## ZrP2H2O6 (P-3m1, Z = 1, diffraction)
Measured results
unit cell volume: 141.8 Å³, or 12.89 Å³ per atom

## La (fcc, Fm-3m, 4 atoms per cell, 298 K)
Measured results
unit cell volume: 148 Å³, or 37.01 Å³ per atom

## BaSO4 (Pnma, Z = 4, diffraction)
Measured results
unit cell volume: 347 Å³, or 14.46 Å³ per atom

## (NH4)2NaCrF6 (Fm-3m, 72 atoms per cell, X-ray diffraction)
Measured results
unit cell volume: 602.8 Å³, or 8.37 Å³ per atom

## Fe3O4 (Fd-3m, Z = 8, 293 K, diffraction)
Measured results
unit cell volume: 592.5 Å³, or 10.58 Å³ per atom

## BaS (rock salt, Fm-3m, Z = 4)
Measured results
unit cell volume: 260.4 Å³, or 32.55 Å³ per atom

## RbH (rock salt, Fm-3m, Z = 4, X-ray diffraction)
Measured results
unit cell volume: 220 Å³, or 27.50 Å³ per atom

## ThB6 (cubic, Pm-3m, 7 atoms per cell)
Measured results
unit cell volume: 68.92 Å³, or 9.85 Å³ per atom

## Sr6BP5O20 (I-4c2, 128 atoms per cell, 298 K, diffraction)
Measured results
unit cell volume: 1820 Å³, or 14.22 Å³ per atom

## Hf2Fe (Fd-3m, Z = 32, diffraction)
Measured results
unit cell volume: 1756 Å³, or 18.29 Å³ per atom

## Ag5SbS4 (Cmc21, 40 atoms per cell, diffraction)
Measured results
unit cell volume: 834.9 Å³, or 20.87 Å³ per atom

## Zr (β, bcc, Im-3m, 2 atoms per cell, high-temperature phase)
Measured results
unit cell volume: 47.05 Å³, or 23.52 Å³ per atom

## CsTmP4H12O18 (C2/c, Z = 4, diffraction)
Measured results
unit cell volume: 1605 Å³, or 11.15 Å³ per atom

## ThTe2MoO9 (C2/c, Z = 8, 293 K, diffraction)
Measured results
unit cell volume: 1547 Å³, or 14.87 Å³ per atom

## KGa3 (I-4m2, Z = 6)
Measured results
unit cell volume: 583.3 Å³, or 24.30 Å³ per atom

## K2PtCl4 (K2PtCl4 type, P4/mmm, Z = 1)
Measured results
unit cell volume: 201.8 Å³, or 28.83 Å³ per atom

## Zr4Co4Si7 (Co4Zr4Ge7 type, I4/mmm, 60 atoms per cell)
Measured results
unit cell volume: 851.6 Å³, or 14.19 Å³ per atom

## ZrFe2 (C15 (MgCu2 type), Fd-3m, 24 atoms per cell)
Measured results
unit cell volume: 353.7 Å³, or 14.74 Å³ per atom

## Na2SO3 (P-3, Z = 2)
Measured results
unit cell volume: 157.2 Å³, or 13.10 Å³ per atom

## Cs4CdNi3F12 (R-3m, hexagonal axes, Z = 3, diffraction)
Measured results
unit cell volume: 1002 Å³, or 16.70 Å³ per atom

## K4BeAs2 (R-3m, hexagonal axes, 21 atoms per cell, diffraction)
Measured results
unit cell volume: 721 Å³, or 34.33 Å³ per atom

## MgCoGe (P4/nmm, Z = 2, X-ray diffraction)
Measured results
unit cell volume: 94 Å³, or 15.67 Å³ per atom

## Ti (β, bcc, Im-3m, 2 atoms per cell, high-temperature phase)
Measured results
unit cell volume: 36.26 Å³, or 18.13 Å³ per atom

## CsSi (P-43n, 64 atoms per cell, 293 K, diffraction)
Measured results
unit cell volume: 2466 Å³, or 38.53 Å³ per atom